Calculated properties

crystal & symmetry & system & lab value & method & remark & result \\
\hline
CuBSe$_2$ & Pna2$_1$, No. 33 & interstitial hydrogen atom, growth conditions most conducive to defect formation & - & r²SCAN with HSE06 band edges & - & formation energy with Fermi level at valence band top (charge +1) 1.37 eV; formation energy with Fermi level at valence band top (charge -1) 2.30 eV \\
γ-MnS & P6$_3$mc, No. 186 & - & MnS (F-43m): volume = 21.95 Å³/atom (diffraction) & PET-OMat-S (machine-learned potential) & not the ground state & volume 22.6 Å³/atom \\